Within hybrid DFT (HSE06), a two-dimensional crystal of MgGe5O6 is found to have a computed band gap of 3.22 eV. Sr3Ir4Zn4 in I-43m was studied in DFT-PBEsol, where its volume per atom equals 20.9 Å^3/atom. Experiment gives MgB2 (P6/mmm) a shear modulus of 115.6 GPa (polycrystal, 295 K, resonant ultrasound spectroscopy) and a Young's modulus of 273.5 GPa (ceramic, resonant ultrasound spectroscopy). Within DFT-PBE, AlB2-type MgB2 in P6/mmm is found to have a shear modulus μ of 118 GPa and a Young's modulus of 280 GPa. Si, doped with 10^16.2 cm⁻³ Ga, grown at 450 °C was studied in VASP (PBEsol), where its decimal logarithm of the hole number density per cubic centimetre equals 16.34 and its thermal ionisation energy of the acceptor equals 0.0362 eV. cubic Laves phase Au2Pb (biaxial ε_∥ = -0.8%, (001) plane) was studied in DFT-PBEsol, where its lowest zone-centre optic mode frequency (negative when imaginary) equals -29.20 cm⁻¹. Within DFT-PBE, YAg2 in I4/mmm (fixed ScAg2 cell) is found to have a lowest zone-centre optic mode frequency (negative when imaginary) of 137.9 cm⁻¹. Within DFT (r2SCAN), Y2AsTe in P63/mmc is found to have a ΔH_f of -1.77 eV per atom. Within hybrid DFT (HSE06), AlBP2 in P3m1 (ε_[1-100] = +1.5%, uniaxial) is found to have a computed smallest direct gap of 1.935 eV. Within DFT (r2SCAN), Hf5Zr4C in R-3m (no spin) is found to have a theoretical density of 10.02 g/cm3, a cohesive energy of 6.38 eV per atom and a D(E_F) of 1.22 per eV per atom. CrVN2 in P4/mmm was studied in DFT (r2SCAN), where its volume per atom equals 8.9 Å^3/atom. Ti2RhCu in P4mm was studied in DFT-PBEsol, where its mean carrier speed at the Fermi energy equals 2.563 10⁵ m/s, its G_VRH equals 64.00 GPa, its VRH Young's modulus equals 170.1 GPa, its C11 equals 208.6 GPa, its C12 equals 151.9 GPa and its C13 equals 137.1 GPa. Within r²SCAN+U+rVV10, Pb8FeSi6O21 in C2/c (remark: the magnetic order is undecided) is found to have a magnetization M of 0.11 μ_B/atom. CdSb2S3Br2 in P21/m was studied in r²SCAN+D4, where its minimum splitting between the top two valence bands near the VBM equals 0.06 eV, its lowest hole effective mass in any crystal direction equals 0.94 m_0, its m_h* along the heaviest direction equals 2.46 m_0, its energy separation to the next band at the valence band maximum equals 0.08 eV, its ratio of maximum to minimum in-plane electron effective mass equals 20.1 and its minimum in-plane m_e* equals 0.85 m_0. Within MS2, WSi in Pm-3m is found to have a volume per atom of 13.8 Å^3/atom. Within DFT (r2SCAN), LaMgGe in P4/nmm is found to have a volume per atom of 24.8 Å^3/atom. Within DFT (r2SCAN), Ba3ReN4F in I4/mcm is found to have a computed Kane energy at the minimum direct band gap of 0.00 eV.